## calcium indium sulfide (Cccm), Sn-for-In substitution (Sn(In))
DFT-HSE06 results
remark: further charges may be stable
(-/+) transition level above the valence band: 2.27 eV
(-/+) transition level below the conduction band: 0.84 eV

## ScSbTe₃ (Pnma), calculated at 300 K
r2SCAN+rVV10 results
median speed of heat-carrying phonons along the lowest-κ direction: 1.0 km/s
median heat-carrier lifetime in the least thermally conductive direction: 29 ps

## Ba2ZnAl7 (P-4m2), neutral Al interstitial, 40-atom cell, from the pure elements
DFT-PBEsol results
remark: doubtful
E_form: 1.3 eV

## ordered Hf₀.₈₇₅Ti₀.₁₂₅O₂ (P1), O self-interstitial (Oᵢ), under the most favorable growth conditions for the defect
r2SCAN with HSE06 band edges results
remark: further charges may be stable
midgap formation energy: 1.99 eV

## KVS₂O₈ (C2/m)
r2SCAN+U results
magnetic transition temperature from mean-field theory (MFT): 1.8 K
θCW: -1.4 K

## AuAg₂SiSe₄ (I4̄2m)
r2SCAN+rVV10 results
interband imaginary permittivity ε″ at 0.5 eV: 10
interband imaginary permittivity ε″ at 0.75 eV: 11
interband imaginary permittivity ε″ at 1 eV: 10
interband imaginary permittivity ε″ at 1.25 eV: 4.1
interband imaginary permittivity ε″ at 1.5 eV: 1.5
interband imaginary permittivity ε″ at 2 eV: 2.7

## TlCl(110)/SrTa₂O₆(100) heterostructure
r2SCAN+rVV10 with HSE06 band edges results
valence band offset Ev(TlCl) − Ev(SrTa₂O₆): 1.53 eV
conduction band offset Ec(TlCl) − Ec(SrTa₂O₆): -1.01 eV

## TlYHgF6 (P312)
DFT-r2SCAN results
calculated min. direct gap (incl. SOC): 3.51 eV

## Mo₆VTa (Cmmm)
DFT-r2SCAN results
G-modulus: 113 GPa
Young's modulus E: 294 GPa
Poisson ratio (ν): 0.31
density: 10.8 g/cm^3
incompressibility K: 256 GPa
A^U: 0.36

## Al₂Cu₂Te₃Se (C2)
r2SCAN+rVV10 results
B0: 62 GPa

## rutile GeO2 (P42/mnm), N on O's site
DFT-HSE06 results
remark: N_O(+5) can rearrange into a lower defect; N_O(+5) may not be converged; the host may rearrange around N_O(+4); the host may rearrange around N_O(+5)
(4+/5+) transition level above the valence band: 0.22 eV
(4+/5+) transition level below the conduction band: 3.52 eV

## Lu₂GdH₃O₃ (I4̄m2)
an estimate of Ce³⁺'s light (PBEsol ΔSCF and a learned potential's force constants, scaled to measurement) results
estimated photon energy of 5d → 4f emission from trivalent cerium: 2.09 eV

## lead bromide iodide (Pnma), Se-for-Br substitution (Se(Br))
DFT-HSE06 results
(+/3+) transition level above the valence band: 0.67 eV
(+/3+) transition level below the conduction band: 2.59 eV
(-/+) transition level above the valence band: 0.98 eV
(-/+) transition level below the conduction band: 2.28 eV

## SrSiO3 (Pm-3m), (211) surface, ending in half a plane of O over SrSiO, from the bulk band edges
DFT-r2SCAN results
conduction band minimum below the vacuum level: 2.5 eV

## CuHf₂ZrN (P4/mmm)
DFT-r2SCAN results
remark: without LO-TO splitting
maximum zone-center phonon frequency (no LO-TO splitting): 614 1/cm

## Mg6TiO8 (Fm-3m)
r2SCAN+U results
G-modulus: 109 GPa
Young's modulus E: 262 GPa

## TlMgNpBr6 (P-31c)
r2SCAN+rVV10 shifted to the HSE06 gap results
ordinary refractive index at 589 nm: 1.87
refractive index n in the crystallographic c direction at λ = 589 nm: 1.83

## C22H32N4O4 (P-1)
r2SCAN+rVV10 results
C24: 10.1 GPa
C25: -1.8 GPa
C26: -4.8 GPa
C34: 1.0 GPa
C35: -0.6 GPa
C36: -1.6 GPa

## ZnAlAsSe (R3m), Mg on Al's site, in the growth that favours it most
r2SCAN with HSE06 band edges results
charge-state 0 formation energy (EF at the VB maximum): 1.86 eV
charge-state -1 formation energy (EF at the VB maximum): 1.94 eV

## Y₈SiTe₄Se₃(011̄2) surface (R3̄m), top layer 2 Y, then SiTe₂Se
r2SCAN+rVV10 results
electron work function: 3.0 eV

## L12-ordered PtFe₃, +3% (111) biaxial strain
DFT-HSE06 results
near-Fermi-level density of states (DOS, window half-width ≈ 0.2 eV): 0.265 states/eV per atom
spin polarisation in the vicinity of the Fermi level: -31.88 %
max. atomic spin moment ms: 3.279 μ_B
experiment: unstrained PtFe3 (Pm-3m): ordered moment 2.7 μB (for Fe)

## Bi₃Mn₂ (R3̄c)
DFT-r2SCAN results
formation energy: 0.1 eV/atom

## CrTa₈ (I4/mmm)
DFT-r2SCAN results
near-Fermi-level density of states (DOS, window half-width ≈ 0.2 eV): 1.184 states/eV per atom
G_VRH: 64.23 GPa
aggregate Young's modulus Y (VRH): 174.5 GPa
elastic stiffness constant C11: 293.9 GPa
elastic stiffness constant C12: 155.2 GPa
elastic stiffness constant C13: 162.9 GPa

## LiO(112̄0)/TmNiSb(110) interface
r2SCAN+rVV10 results
work of interfacial separation: 3.81 J/m²
minimum distance across the interface d_min: 2.04 angstrom
potential step due to the interface dipole: -1.13 eV